Calculated properties

At the r2SCANh level, MgSnP2 (magnesium tin phosphide) [Cc] shows a V/N of 27.8 Å³/atom.

According to r2SCAN, KPt5C11N11 [C2] has a V/N of 18.4 Å³/atom.

According to r2SCAN+rVV10, Rb2PbHgBr6 (rubidium lead mercury bromide) [Fm-3m] has a V/N of 36.8 Å³/atom.

According to r2SCAN+rVV10, Nb2NSe2 [R-3m] has a V/N of 17.4 Å³/atom.

According to r2SCAN+D4, C6H3O2NCl2 [P21/m] has a V/N of 12.6 Å³/atom. As measured, it has a volume of 13.26 Å³/atom (293 K, diffraction).

At the r2SCAN+D4 level, BiSBr [Pnma] shows a V/N of 29.5 Å³/atom. In the lab, it shows a volume of 26.00 Å³/atom (diffraction).

According to r2SCAN, Ta2GaC MAX phase [P63/mmc] has a V/N of 14.2 Å³/atom.

At the r2SCAN level, Mn3Cu3GeAs2 [P-62m] shows a V/N of 14.8 Å³/atom.

At the r2SCAN level, Ba(OH)Br·2H2O [P4/nmm] shows a V/N of 12.4 Å³/atom. In experiments on it, the volume is 12.17 Å³/atom (diffraction).

According to r2SCAN, K2TaO4H [Cm] has a V/N of 13.3 Å³/atom.

According to r2SCAN+rVV10, RbAg2VSe4 (rubidium silver vanadium selenide) [Pma2] has a V/N of 30.4 Å³/atom.

At the r2SCAN level, NaLa2C3O9F [P-6m2] shows a V/N of 12.2 Å³/atom.

At the LDA level, YRh2 [Fd-3m] shows a V/N of 16.8 Å³/atom. In experiments on YRh2 (Fd-3m), the volume is 17.49 Å³/atom (diffraction).

According to PET-OMAD-S (machine-learned potential), Zn4Se3O [P-43m] has a V/N of 19.3 Å³/atom.

At the PET-OMat-S (machine-learned potential) level, MgZnO2 [P3m1] (+1% biaxial strain in the (0001) plane) shows a V/N of 12.4 Å³/atom.

According to PBEsol, YCd intermetallic [Pm-3m] has a V/N of 25.1 Å³/atom. Experimentally, it has a volume of 25.72 Å³/atom (diffraction).

At the r2SCAN level, Ti3IrB4 (titanium iridium boride) [Pmmm] shows a V/N of 10.1 Å³/atom.

According to PBEsol, ScRhPdPb [I-4m2] has a V/N of 17.2 Å³/atom.

At the PBEsol level, MgScB4 (magnesium scandium boride) [Pmmm] shows a V/N of 9.6 Å³/atom.

At the r2SCAN level, CsNa2 [I41/amd] shows a V/N of 66.5 Å³/atom.

At the r2SCAN+rVV10 level, GePS [C2] shows a V/N of 23.2 Å³/atom.

According to HSE06, lithium hydroxide [P4/nmm] has a V/N of 9.4 Å³/atom. In the lab, it shows a volume of 9.08 Å³/atom (diffraction).

According to HSE06, potassium fluoroselenite [P2_1/m] has a V/N of 19.4 Å³/atom.

According to MACE-MPA-0 (machine-learned potential), TiWMoNi intermetallic [F-43m] has a V/N of 14.6 Å³/atom.